Values from experiment

compound	cell volume (experimental) [Å³]
TaCr2 (MgCu2 type, Fd-3m, Z = 8)	335.3
BaCoFe6O11 (Y-type hexagonal ferrite, R-3m, hexagonal axes, 114 atoms per cell)	1304
C6H6O5S (P21/c, Z = 4, 294 K, diffraction)	790.9
Hg3Bi2S2Cl8 (C2/m, 30 atoms per cell, 293 K, diffraction)	792
Cs2TlFeF6 (cubic elpasolite, Fm-3m, 40 atoms per cell)	784.3
LaCo4B4 (P42/n, Z = 2, 298 K)	194.9
CaZnF4 (I41/a, 24 atoms per cell, diffraction)	312
Hg (β, body-centred tetragonal, I4/mmm, 2 atoms per cell)	45.09